At the r2SCAN level, Ti$_{4}$W$_{2}$Si$_{3}$C$_{3}$ (space group C2/c) shows a D(E$_{F}$) of 0.47 per eV per atom.
At the r2SCAN+rVV10 level, P213 RhSi(110) on F-43m BP(110) shows a minimum atom–atom distance between film and substrate of 1.95 Å and an interfacial dipole energy of -0.47 eV.
At the r2SCAN level, LiAm$_{3}$TaO$_{6}$ (space group R$\bar{3}$c) shows a largest magnetic moment from the spin density integrated over an atomic sphere of 5.96 μ_B and an energy of the lowest competing magnetic order relative to the lowest altermagnetic order of -12 meV per magnetic atom.
According to r2SCAN shifted to the HSE06 gap, K$_{4}$IrO$_{4}$ (space group C2/m) has a calculated offset of the absorption onset above the band gap of 0.09 eV, a photon energy at which the direct absorption coefficient reaches 10 μm⁻¹ of 4.09 eV, a coefficient of direct absorption for 589 nm light of 0.00 per μm and a theoretical maximum power conversion efficiency of a 0.5 μm thick solar cell from direct absorption of 4.5 %.
According to r2SCAN+D3(BJ), Nb$_{4}$S$_{3}$Se$_{5}$ (space group P3m1) (-1.2% uniaxial strain along [1-100]) (remark: without LO-TO splitting) has a highest phonon wavenumber at q = 0 (without LO–TO splitting) of 373 1/cm.
According to r2SCAN, MgZn$_{4}$SeTe$_{4}$ (space group Imm2) has a total (electronic + ionic) dielectric constant of 9.8.
According to HSE06+D3, IrSF (space group P3m1) (at 2 GPa) has a lowest optical phonon frequency at Γ (imaginary shown as negative) of 263.4 1/cm.
At the r2SCAN shifted to the HSE06 gap level, Ra2PbO4 (space group I4/mmm) shows a calculated offset of the absorption onset above the band gap of 0.65 eV, a photon energy at which the direct absorption coefficient reaches 10 μm⁻¹ of 3.20 eV, a coefficient of direct absorption for 589 nm light of 0.00 per μm and a theoretical maximum power conversion efficiency of a 0.5 μm thick solar cell from direct absorption of 4.8 %.
According to HSE06, a disordered solid solution of Mo(Se$_{1-x}$Te$_{x}$)$_{2}$ (x = 0.75) (space group P6$_{3}$/mmc) has a calculated energy gap of 1.27 eV.
At the BEEF-vdW level, holmium nitride (space group Fm$\bar{3}$m) shows a mean atomic volume of 14.6 Å^3/atom. When it is measured, the volume is 14.44 Å³/atom (diffraction).
According to r2SCAN+SOC, p-type conduction in CdZnS$_{2}$ (space group Pmc2$_{1}$) has a thermoelectric power at 300 K and a carrier density of 1e+18 cm⁻³ of 506 uV/K, a thermoelectric power at 300 K and a carrier density of 1e+19 cm⁻³ of 313 uV/K, a thermoelectric power at 300 K and a carrier density of 1e+20 cm⁻³ of 157 uV/K and a thermoelectric power at 300 K and a carrier density of 1e+21 cm⁻³ of 68 uV/K.
At the r2SCAN+rVV10 level, amorphous Al$_{0.57}$Ca$_{0.43}$O$_{1.285}$ (remark: a learned potential made the glass) shows a dens. of 2.932 g/cm³, an E of 96.080 GPa, an average cation CN of 4.942, a mean bond length of 2.094 Å and a formation energy E$_{f}$ of -3.276 eV per atom.
According to r2SCAN, lanthanum tantalate (space group C2/c) has a second-order elastic constant C$_{44}$ of 64.8 GPa, a second-order elastic constant C$_{55}$ of 60.6 GPa, a second-order elastic constant C$_{66}$ of 51.2 GPa, a second-order elastic constant C$_{15}$ of 25.2 GPa, a second-order elastic constant C$_{25}$ of 5.5 GPa and a second-order elastic constant C$_{35}$ of -17.4 GPa.
According to r2SCAN, MnNi$_{2}$ZnN (space group P4/mmm) has a B$_{0}$ of 182 GPa.
At the r2SCAN with HSE06 band edges level, $\mathrm{H_{i}}$ in lithium metagermanate (space group Cmc2$_{1}$) (in the growth that favours it most) shows a formation energy ΔE$_{f}$ with the Fermi level at the center of the bandgap of 0.71 eV.
According to r2SCAN+U, NiIr$_{2}$O$_{6}$ (space group P321) has an Ir–O nearest-neighbor distance of 1.95 Å and a Ni–O nearest-neighbor distance of 1.95 Å.
At the r2SCAN+rVV10 with HSE06 band edges level, P63mc CdS(11-20) on P21/c HfO2(111), fit 2 shows a band offset VBM(CdS) − VBM(HfO$_{2}$) of 1.41 eV and a band offset CBM(CdS) − CBM(HfO$_{2}$) of -2.06 eV.
According to r2SCAN, NaCeS$_{2}$ (space group R$\bar{3}$m) has a second-order elastic constant C$_{11}$ of 95.5 GPa, a second-order elastic constant C$_{12}$ of 27.6 GPa, a second-order elastic constant C$_{13}$ of 22.7 GPa, a second-order elastic constant C$_{33}$ of 55.4 GPa, a second-order elastic constant C$_{44}$ of 22.1 GPa and a second-order elastic constant C$_{14}$ of 1.7 GPa.
At the HSE06+SOC level, p-type conduction in AgPtAsS$_{2}$ (space group Cmc2$_{1}$) shows a thermoelectric power at 600 K and a carrier density of 1e+18 cm⁻³ of 515 uV/K, a thermoelectric power at 600 K and a carrier density of 1e+19 cm⁻³ of 326 uV/K, a thermoelectric power at 600 K and a carrier density of 1e+20 cm⁻³ of 148 uV/K and a thermoelectric power at 600 K and a carrier density of 1e+21 cm⁻³ of 70 uV/K.
At the LAK level, Ta$_{2}$NbMo$_{3}$ (space group R$\bar{3}$m) shows a N(E) within ~0.2 eV of E$_{F}$ of 0.581 states/eV per atom.
At the r2SCAN level, C36 ScFe$_{2}$ (space group P6$_{3}$/mmc) shows an ω$_{max}$ of 309 1/cm, a DOS-weighted average phonon frequency ω$_{av}$ of 204 1/cm, a Debye characteristic temperature from the first moment of the phonon spectrum of 392 K, a width of the widest forbidden frequency range between phonon bands of 0 1/cm, a phonon zero-point energy E$_{ZP}$ of 38.0 meV/atom and a c$_{V}$(298 K) of 0.439 J/(g K).
According to HSE06, RbNaAu4P2 (space group I-4) has a calculated energy gap of 0.90 eV.
At the r2SCAN+rVV10 level, Y$_{4}$Bi$_{3}$ (space group I$\bar{4}$3d) shows a second-order elastic constant C$_{11}$ of 119 GPa, a second-order elastic constant C$_{12}$ of 36.6 GPa and a second-order elastic constant C$_{44}$ of 25.7 GPa.
According to r2SCAN+rVV10, CsCdBi (space group P4/nmm) has a D(E$_{F}$) of 0.12 per eV per atom.
At the r2SCAN level, TiIrAl (space group P6$_{3}$/mmc) shows a spectral width of the hyperbolic regime of 0.00 eV and an average interband ε₂ between 800 and 2500 nm of 48.
At the HSE06 level, Na4MgSi2Se6 (space group C2) (-3% uniaxial strain along [100], other dimensions held) shows a calculated energy gap of 3.73 eV. When unstrained Na4MgSi2Se6 (monoclinic, C2) is measured, the band gap is 2.85 eV.
At the HSE06 level, Ba$_{2}$MgIn$_{3}$ (space group Cm) shows a Debye temperature Θ$_{D}$ from the average sound velocity of 206.9 K.
At the r2SCAN+rVV10 level, NaInGaI$_{3}$ (space group P2$_{1}$/m) shows an average Bader charge of Na of 0.86 e, an average Bader charge of In of 0.64 e, an average Bader charge of Ga of 0.44 e and an average Bader charge of I of -0.65 e.
According to r2SCAN, Pd6SnSb2 (space group P-62m) has a N(E) within ~0.2 eV of E$_{F}$ of 0.360 states/eV per atom.
At the r2SCAN level, holmium oxide (space group Ia$\bar{3}$) (at 300 K) shows a median mean free path of heat-carrying phonons of 160 nm, a median heat-carrier speed of 2.6 km/s and a median τ of heat-carrying phonons of 52 ps.
At the r2SCAN level, TiTa$_{3}$Al$_{2}$C$_{2}$ (space group P3m1) shows a ħω_p (intraband, unscreened) of 3.96 eV, a minimum unscreened ħω_p over polarizations of 2.14 eV, a ħω of the lowest plasmon of 20.25 eV, a solar absorptivity of the opaque material of 48 %, a luminous transmittance of a 10 nm thick film of 31 % and a spectral width of the hyperbolic regime of 0.00 eV.
According to r2SCAN with HSE06 band edges, $\mathrm{Al_{Zn}}$ in melilite-type Ba$_{2}$ZnGe$_{2}$O$_{7}$ (in the growth that favours it most) has a defect formation energy of the +1 charge state for E$_{F}$ at the valence band edge of -3.58 eV and a defect formation energy of the -1 charge state for E$_{F}$ at the valence band edge of 5.32 eV.